Computed values

| crystal | space group | experiment | method | result |
|---|---|---|---|---|
| V3S | P42/nbc | - | DFT-r2SCAN | Cp at 300 K 90.0 J/(mol K); mass-specific heat capacity at 300 K 0.487 J g⁻¹ K⁻¹; electronic heat capacity 2.0 J/(mol K) |
| AlTiN2 | No. 123 | - | DFT-r2SCAN | Cp at 300 K 72.8 J/(mol K); mass-specific heat capacity at 300 K 0.707 J g⁻¹ K⁻¹; electronic heat capacity 0.8 J/(mol K) |
| calcium ruthenium trioxide (CaRuO3) | No. 62 | - | DFT-r2SCAN | Cp at 300 K 103.0 J/(mol K); mass-specific heat capacity at 300 K 0.545 J g⁻¹ K⁻¹; electronic heat capacity 1.0 J/(mol K) |
| Heusler Ni2ZrIn | No. 225 | - | DFT-r2SCAN | Cp at 300 K 100.0 J/(mol K); mass-specific heat capacity at 300 K 0.310 J g⁻¹ K⁻¹; electronic heat capacity 2.0 J/(mol K) |
| B2 MnNi | - | - | DFT-r2SCAN | Cp at 300 K 47.0 J/(mol K); mass-specific heat capacity at 300 K 0.414 J g⁻¹ K⁻¹; electronic heat capacity 0.6 J/(mol K) |
| Mn5B3 | No. 140 | - | DFT-r2SCAN | Cp at 300 K 158.4 J/(mol K); mass-specific heat capacity at 300 K 0.515 J g⁻¹ K⁻¹; electronic heat capacity 2.4 J/(mol K) |
| CaCdGe | No. 189 | - | DFT-r2SCAN | Cp at 300 K 74.1 J/(mol K); mass-specific heat capacity at 300 K 0.330 J g⁻¹ K⁻¹ |
| rock-salt VN | Fm-3m | heat capacity = 38 J/(mol K) (298.16 K, low-temperature calorimetry) | DFT-r2SCAN | Cp at 300 K 39.6 J/(mol K); mass-specific heat capacity at 300 K 0.611 J g⁻¹ K⁻¹; electronic heat capacity 1.0 J/(mol K) |
| full-Heusler Co2MnGe | - | - | DFT-r2SCAN | Cp at 300 K 93.2 J/(mol K); mass-specific heat capacity at 300 K 0.380 J g⁻¹ K⁻¹; electronic heat capacity 0.8 J/(mol K) |
| L12 MnNi3 | - | - | DFT-r2SCAN | Cp at 300 K 94.4 J/(mol K); mass-specific heat capacity at 300 K 0.409 J g⁻¹ K⁻¹; electronic heat capacity 1.6 J/(mol K) |
| RhIn3 | P42/mnm | - | DFT-r2SCAN | Cp at 300 K 98.4 J/(mol K); mass-specific heat capacity at 300 K 0.220 J g⁻¹ K⁻¹; electronic heat capacity 0.8 J/(mol K) |
| B20 cobalt monosilicide (CoSi) | No. 198 | heat capacity = 44.335 J/(mol K) (298.15 K) | DFT-r2SCAN | Cp at 300 K 43.2 J/(mol K); mass-specific heat capacity at 300 K 0.496 J g⁻¹ K⁻¹; electronic heat capacity 0.4 J/(mol K) |
| cobalt monoboride (CoB) | No. 62 | heat capacity = 34.6 J/(mol K) (B27, 298 K) | DFT-r2SCAN | Cp at 300 K 36.4 J/(mol K); mass-specific heat capacity at 300 K 0.523 J g⁻¹ K⁻¹; electronic heat capacity 0.4 J/(mol K) |
| bcc niobium (Nb) | - | heat capacity = 24.2 J/(mol K) (298 K) | DFT-r2SCAN | Cp at 300 K 25.3 J/(mol K); mass-specific heat capacity at 300 K 0.272 J g⁻¹ K⁻¹; electronic heat capacity 1.0 J/(mol K) |
| C49-titanium disilicide (TiSi2) | - | Ti0.33333Si0.66667 (alloy, Fddd): heat capacity = 22 J/(mol K) (298.15 K, differential scanning calorimetry) | DFT-r2SCAN | Cp at 300 K 64.5 J/(mol K); mass-specific heat capacity at 300 K 0.621 J g⁻¹ K⁻¹; electronic heat capacity 0.6 J/(mol K) |
| β-Mn3Al9Si | - | - | DFT-r2SCAN | Cp at 300 K 292 J/(mol K); mass-specific heat capacity at 300 K 0.672 J g⁻¹ K⁻¹; electronic heat capacity 4 J/(mol K) |
| C49 hafnium disilicide (HfSi2) | No. 63 | heat capacity = 66.53 J/(mol K) (298.15 K) | DFT-r2SCAN | Cp at 300 K 67.2 J/(mol K); mass-specific heat capacity at 300 K 0.286 J g⁻¹ K⁻¹; electronic heat capacity 0.6 J/(mol K) |
| B2 YIr | - | - | DFT-r2SCAN | Cp at 300 K 49.2 J/(mol K); mass-specific heat capacity at 300 K 0.175 J g⁻¹ K⁻¹; electronic heat capacity 0.6 J/(mol K) |
| hcp titanium (Ti) | - | heat capacity = 24.9 J/(mol K) (hcp, 293 K) | DFT-r2SCAN | Cp at 300 K 24.1 J/(mol K); mass-specific heat capacity at 300 K 0.503 J g⁻¹ K⁻¹; electronic heat capacity 0.7 J/(mol K) |
| Ni3PtSi4 | P21/m | - | DFT-r2SCAN | Cp at 300 K 180.0 J/(mol K); mass-specific heat capacity at 300 K 0.373 J g⁻¹ K⁻¹; electronic heat capacity 1.6 J/(mol K) |
| W5Si3 | I4/mcm | heat capacity = 181.38 J/(mol K) (298.15 K) | DFT-r2SCAN | Cp at 300 K 183.2 J/(mol K); mass-specific heat capacity at 300 K 0.183 J g⁻¹ K⁻¹; electronic heat capacity 2.4 J/(mol K) |
| HfGe2 | Cmcm | - | DFT-r2SCAN | Cp at 300 K 72.9 J/(mol K); mass-specific heat capacity at 300 K 0.225 J g⁻¹ K⁻¹; electronic heat capacity 0.6 J/(mol K) |
| Sc8Te | No. 189 | - | DFT-r2SCAN | Cp at 300 K 221.4 J/(mol K); mass-specific heat capacity at 300 K 0.454 J g⁻¹ K⁻¹; electronic heat capacity 6.3 J/(mol K) |
| CoGa3 | No. 136 | - | DFT-r2SCAN | Cp at 300 K 95.6 J/(mol K); mass-specific heat capacity at 300 K 0.356 J g⁻¹ K⁻¹; electronic heat capacity 0.8 J/(mol K) |